Computed values

Task: estimate the PBEsol, harmonic result for ilmenite-type NiMnO3.
Answer: vibrational entropy at 298 K by PBEsol 74.0 J/(mol K), lowest phonon among the waves that double the cell (negative if imaginary) by PBEsol 139 cm⁻¹, highest phonon at Γ without the LO shift by PBEsol 638 cm⁻¹, mean phonon frequency by PBEsol 401 cm⁻¹, zero-point energy by PBEsol 74.6 meV per atom and ratio of the lowest phonon gap's upper edge to its lower (1 if there is no gap) by PBEsol 1.03

Q: What does a learned potential, harmonic, on a structure that the potential relaxed and DFT didn't give for GeAs (No. 160)?
A: The ratio of the lowest phonon gap's upper edge to its lower (1 if there is no gap) by a learned potential is 1.1, the zero-point energy by a learned potential is 31.1 meV per atom and the vibrational entropy at 298 K by a learned potential is 70.8 J/(mol K).

Q: What does GGA-PBEsol give for ordered Ga0.5Al0.5Sb (No. 122)?
A: The lowest optical phonon at the zone centre (negative if imaginary) is 54.71 cm⁻¹, the mean linear thermal expansion coefficient at 300 K is 4.647 10⁻⁶/K, the mean Grüneisen parameter at 300 K is 0.550, the heat capacity at constant pressure at 300 K is 46.68 J/(mol K) and the entropy at 298.15 K is 72.46 J/(mol K).

Task: estimate the GGA-PBEsol result for BaClI (No. 129).
Answer: entropy at 298.15 K 140.70 J/(mol K)

Task: estimate the PET-OMAD-S (machine-learned potential) result for NaCl-type YSb.
Answer: mean linear thermal expansion coefficient at 300 K 9.811 10⁻⁶/K, mean Grüneisen parameter at 300 K 1.393, heat capacity at constant pressure at 300 K 48.92 J/(mol K) and entropy at 298.15 K 79.74 J/(mol K)

Q: What does PBEsol+DMFT at 600 K with a fixed double counting give for NiTa3S6 (No. 182) (double counting: fixed, kelvin: 600)?
A: The magnetic ions' share of the states at the poorer edge of the gap by DMFT, taken as 0 if there is no gap or a wide band sets it is 0.0 % and the electronic heat capacity coefficient by DMFT is 34 mJ/(mol K²).

Q: What does GGA-PBEsol give for alpha-Mg3Sb2?
A: The lowest optical phonon at the zone centre (negative if imaginary) is 75.11 cm⁻¹, the mean linear thermal expansion coefficient at 300 K is 17.29 10⁻⁶/K, the thermal expansion coefficient across the c axis at 300 K is 16.32 10⁻⁶/K, the thermal expansion coefficient along the c axis at 300 K is 19.23 10⁻⁶/K, the mean Grüneisen parameter at 300 K is 1.543 and the heat capacity at constant pressure at 300 K is 121.20 J/(mol K).
In the lab, it shows a linear thermal expansion coefficient of 22.3 10⁻⁶/K (polycrystal, 300 to 773 K, dilatometry), a linear thermal expansion coefficient of 18.8 10⁻⁶/K (trigonal, CaAl2Si2-type, in the basal plane, 299 to 770 K, multi-temperature synchrotron powder XRD), a linear thermal expansion coefficient of 24.2 10⁻⁶/K (trigonal, CaAl2Si2-type, along c, 299 to 770 K, multi-temperature synchrotron powder XRD) and a heat capacity of 124.6 J/(mol K) (298 K).

Q: What does GGA-PBEsol give for tetragonal PdO (No. 131) (at 10 gigapascals)?
A: The lowest optical phonon at the zone centre (negative if imaginary) is 161.8 cm⁻¹, the mean Grüneisen parameter at 300 K is 0.920, the heat capacity at constant pressure at 300 K is 37.18 J/(mol K) and the entropy at 298.15 K is 38.62 J/(mol K).
In the lab, PdO (P42/mmc) at ambient pressure shows a heat capacity of 31.4 J/(mol K) (298 K) and a standard entropy of 9.4 cal/(mol K) (298 K).